Simulation summary

Zn$_{5}$Pt$_{2}$Ca (space group Immm); r2SCAN; convex hull distance ΔE$_{hull}$: 77 meV/atom; E$_{coh}$: 3.11 eV/atom; D(E$_{F}$): 0.37 per eV per atom; bare electronic specific heat coefficient γ: 6.88 mJ/(mol K²); crystal density: 8.91 g cm⁻³; formation energy with SOC: -0.488 eV/atom
Ni$_{4}$Pt$_{5}$ (space group C2/m); PBEsol+DMFT; Sommerfeld parameter γ: 59.724 mJ/(mol K²)
Rh$_{6}$Mn$_{5}$Sb (space group Immm); r2SCAN; convex hull distance ΔE$_{hull}$: 0.0 meV/atom; E$_{coh}$: 4.78 eV/atom; D(E$_{F}$): 0.49 per eV per atom; bare electronic specific heat coefficient γ: 13.9 mJ/(mol K²); crystal density: 9.72 g cm⁻³; formation energy with SOC: -0.498 eV/atom
MoVPtS$_{6}$ (space group Cm); PBEsol+DMFT; Sommerfeld parameter γ: 8.487 mJ/(mol K²)
V$_{5}$CoO$_{12}$ (space group P1); r²SCAN+U; molar heat capacity at constant volume at 50 K: 54 J/(mol K); molar heat capacity at constant volume at 100 K: 146 J/(mol K); molar heat capacity at constant volume at 200 K: 266 J/(mol K); molar heat capacity at constant volume at 298 K: 331 J/(mol K); molar heat capacity at constant volume at 600 K: 409 J/(mol K); molar heat capacity at constant volume at 1000 K: 434 J/(mol K)
CoW$_{8}$ (space group I4/mmm); PBEsol+DMFT; Sommerfeld parameter γ: 46.827 mJ/(mol K²)
KCaF3 (space group Pnma); r2SCAN; molar heat capacity at constant volume at 50 K: 31.5 J/(mol K); molar heat capacity at constant volume at 100 K: 67.5 J/(mol K); molar heat capacity at constant volume at 200 K: 101.0 J/(mol K); molar heat capacity at constant volume at 298 K: 112.5 J/(mol K); molar heat capacity at constant volume at 600 K: 121.5 J/(mol K); molar heat capacity at constant volume at 1000 K: 123.5 J/(mol K)
TcCu$_{2}$CsCl$_{8}$ (space group C2/m); r²SCAN+rVV10; convex hull distance ΔE$_{hull}$: 78 meV/atom; E$_{coh}$: 3.31 eV/atom; D(E$_{F}$): 0.46 per eV per atom; bare electronic specific heat coefficient γ: 13.0 mJ/(mol K²); crystal density: 3.36 g cm⁻³
Al$_{4}$IrFe$_{3}$ (space group Pmmm); r2SCAN; convex hull distance ΔE$_{hull}$: 88 meV/atom; E$_{coh}$: 4.83 eV/atom; D(E$_{F}$): 0.52 per eV per atom; bare electronic specific heat coefficient γ: 9.76 mJ/(mol K²); crystal density: 7.58 g cm⁻³; formation energy with SOC: -0.390 eV/atom
Rh$_{4}$La$_{2}$CaSb$_{3}$ (space group P$\bar{4}$m2); r2SCAN; convex hull distance ΔE$_{hull}$: 38 meV/atom; E$_{coh}$: 4.85 eV/atom; D(E$_{F}$): 0.51 per eV per atom; bare electronic specific heat coefficient γ: 12.0 mJ/(mol K²); crystal density: 8.22 g cm⁻³; formation energy with SOC: -0.911 eV/atom
LiAg4Cl7 (space group Cm); r2SCAN; convex hull distance ΔE$_{hull}$: 47 meV/atom; E$_{coh}$: 2.65 eV/atom; D(E$_{F}$): 0.57 per eV per atom; bare electronic specific heat coefficient γ: 16.1 mJ/(mol K²); crystal density: 4.22 g cm⁻³
InBiTe (space group Pnma); r²SCAN+rVV10, harmonic, at constant volume; r2SCAN harmonic phonon heat capacity at 298 K: 73.2 J/(mol K)
TlCl (space group Cmcm); r²SCAN+rVV10; vibrational entropy at 50 K: 29.0 J/(mol K); vibrational entropy at 100 K: 56.0 J/(mol K); vibrational entropy at 200 K: 88.2 J/(mol K); vibrational entropy at 298 K: 107.6 J/(mol K); vibrational entropy at 600 K: 142.2 J/(mol K); vibrational entropy at 1000 K: 167.6 J/(mol K) [measured: TlCl (Pm-3m): standard entropy = 111.3 J/(mol K) (298.15 K, evaluated compilation)]
Ni3Pt (space group I4/mmm); PBEsol+DMFT; Sommerfeld parameter γ: 47.48 mJ/(mol K²)
rock-salt SnSb; r²SCAN+rVV10; convex hull distance ΔE$_{hull}$: 6 meV/atom; E$_{coh}$: 3.14 eV/atom; D(E$_{F}$): 0.37 per eV per atom; bare electronic specific heat coefficient γ: 1.74 mJ/(mol K²); crystal density: 7.02 g cm⁻³; formation energy with SOC: -0.005 eV/atom [measured: density = 6.94 g/cm³ (B1)]
Rh2SnSb (space group P21/m); r2SCAN; convex hull distance ΔE$_{hull}$: 0.0 meV/atom; E$_{coh}$: 4.72 eV/atom; D(E$_{F}$): 0.18 per eV per atom; bare electronic specific heat coefficient γ: 1.72 mJ/(mol K²); crystal density: 9.99 g cm⁻³; formation energy with SOC: -0.545 eV/atom
alpha-Fe$_{2}$O$_{3}$; r²SCAN+U; vibrational entropy at 50 K: 2.5 J/(mol K); vibrational entropy at 100 K: 15.0 J/(mol K); vibrational entropy at 200 K: 51.0 J/(mol K); vibrational entropy at 298 K: 85.0 J/(mol K); vibrational entropy at 600 K: 160.0 J/(mol K); vibrational entropy at 1000 K: 221.0 J/(mol K) [measured: standard entropy = 87.4 J/(mol K) (α, 298 K)]
CuPd$_{3}$Ca$_{2}$As$_{4}$ (space group P$\bar{4}$m2); r2SCAN; convex hull distance ΔE$_{hull}$: 50 meV/atom; E$_{coh}$: 3.91 eV/atom; D(E$_{F}$): 0.31 per eV per atom; bare electronic specific heat coefficient γ: 7.3 mJ/(mol K²); crystal density: 6.73 g cm⁻³
Ga5P3Se2S (space group Pmm2); r2SCAN; vibrational entropy at 50 K: 33 J/(mol K); vibrational entropy at 100 K: 103 J/(mol K); vibrational entropy at 200 K: 229 J/(mol K); vibrational entropy at 298 K: 322 J/(mol K); vibrational entropy at 600 K: 503 J/(mol K); vibrational entropy at 1000 K: 640 J/(mol K)
IrMgKCl$_{6}$ (space group P$\bar{3}$1c); r²SCAN+rVV10; vibrational entropy at 50 K: 40.5 J/(mol K); vibrational entropy at 100 K: 105.3 J/(mol K); vibrational entropy at 200 K: 217.8 J/(mol K); vibrational entropy at 298 K: 297.0 J/(mol K); vibrational entropy at 600 K: 446.4 J/(mol K); vibrational entropy at 1000 K: 559.8 J/(mol K)
MgSr$_{5}$Ba$_{2}$ (space group Pbam); r2SCAN; convex hull distance ΔE$_{hull}$: 25 meV/atom; E$_{coh}$: 1.85 eV/atom; D(E$_{F}$): 1.00 per eV per atom; bare electronic specific heat coefficient γ: 18.88 mJ/(mol K²); crystal density: 2.81 g cm⁻³
RuYK$_{2}$O$_{6}$ (space group Fm$\bar{3}$m); PBEsol; minimum optical phonon frequency ω$_{min}$ at the Γ point (imaginary modes negative): 102.3 cm⁻¹; average linear thermal expansion coefficient at 300 K: 6.054 ppm/K; overall Grueneisen parameter (T = 300 K): 0.945; isobaric heat capacity at 300 K: 206.8 J/(mol K); third-law entropy at 298.15 K: 232.3 J/(mol K)
MoSnO$_{4}$ (space group I4$_{1}$md); r2SCAN; convex hull distance ΔE$_{hull}$: 72 meV/atom; E$_{coh}$: 5.29 eV/atom; D(E$_{F}$): 0.12 per eV per atom; bare electronic specific heat coefficient γ: 1.68 mJ/(mol K²); crystal density: 6.55 g cm⁻³; formation energy with SOC: -1.913 eV/atom
Ga$_{4}$AgMg (space group F$\bar{4}$3m); r2SCAN; convex hull distance ΔE$_{hull}$: 186 meV/atom; E$_{coh}$: 2.55 eV/atom; D(E$_{F}$): 0.33 per eV per atom; bare electronic specific heat coefficient γ: 4.68 mJ/(mol K²); crystal density: 6.17 g cm⁻³